| Crystal | Symmetry | Theory | Remark | Formation energy from the elements [eV atom⁻¹] | experiment |
|---|---|---|---|---|---|
| triclinic Zr₃Se₃S₂Te | #1 | rev-vdW-DF2 | doubtful: it includes the strain energy of another functional's geometry | -1.39 | - |
| tetragonal Pt₂Li₃ | #139 | MACE-MPA-0 (machine-learned potential) | doubtful: it relaxed to a cell whose proportions differ from the given one's by over 8% | -0.50 | - |
| trigonal Mg₂SnF₆ | #162 | r2SCAN | - | -3.29 | - |
| Hf5S8 | R-3m | r2SCAN | - | -1.78 | - |
| tetragonal NaCuAl₂Se₄ | #82 | PBEsol | - | -0.75 | - |
| cubic ordered Hf₀.₂₅Ti₀.₇₅C | #221 | HSE06 | doubtful: it includes the strain energy of another functional's geometry | -0.97 | - |
| InAlAsSb | P21/m | PBEsol | - | -0.06 | - |
| trigonal Ti₅TaAl₂C₄ | #156 | HSE06 | - | -0.92 | - |
| Cu2ZnSiS4 | P21/m | r2SCAN+rVV10 | - | -0.62 | - |
| orthorhombic La₄As₃Se | #47 | r2SCAN+rVV10 | - | -1.99 | - |
| orthorhombic WV₃C₄ | #25 | r2SCAN | - | -0.17 | - |
| orthorhombic Cd₂Be₂SSe₃ | #38 | HSE06 | - | -0.79 | - |
| Ba2Al4Si3As | P-4m2 | r2SCAN | - | -0.34 | - |
| triclinic Al₂RuVO₆ | #1 | r2SCAN+U | - | -2.59 | - |
| orthorhombic Ni₆IrZn₅ | #71 | r2SCAN | - | -0.17 | - |
| monoclinic Cs₄TeSeS₄ | #8 | vdW-DF-cx | - | -0.98 | - |
| orthorhombic Zr₂Co₃Pt₃ | #47 | r2SCAN | - | -0.64 | - |
| monoclinic Tl₂Hg₂ZrI₆ | #12 | r2SCAN+rVV10 | - | -0.68 | - |
| ZnF3 | R-3c | r2SCAN | - | -1.85 | - |
| Hf2MnIr | Fm-3m | r2SCAN | - | -0.61 | - |
| K2WO4 | C2/m | PET-OMATPES (a learned potential that was trained on r2SCAN), at its own relaxed structure and not DFT's | - | -2.35 | formation enthalpy -1581.6 kJ/mol (monoclinic, 298 K) |
| rhombohedral B₂PBi | #160 | PBEsol | - | 0.42 | - |
| Sc4AlN5 | I4/m | HSE06 | doubtful: it includes the strain energy of another functional's geometry | -1.89 | - |
| C15 ZrFe₂ | #227 | PBE+D3 | - | -0.32 | formation enthalpy -75 kJ/mol (at 298 K, from a review of thermodynamic studies) |
| Mg3Te2S | Cc | LDA | doubtful: it includes the strain energy of another functional's geometry | -1.04 | - |
| monoclinic Ni₅O₄(AsO₄)₂ | #5 | r2SCAN+U | - | -1.14 | - |
| rhombohedral SrAl₂Sb₂ | #166 | LDA | doubtful: it includes the strain energy of another functional's geometry | -0.46 | - |
| rhombohedral TlMg₄Mn₆O₁₅ | #155 | r2SCAN+U | - | -2.27 | - |
| rhombohedral Al₇P₃AsSb₃ | #160 | PBEsol | - | -0.29 | - |
| cubic FrKScAgCl₆ | #216 | r2SCAN | - | -2.03 | - |
| orthorhombic SiC₃ | #58 | r2SCAN+rVV10 | - | 0.12 | - |
| triclinic C₂₄H₁₆Cd₂N₁₈ | #2 | r2SCAN+rVV10 | - | 0.14 | - |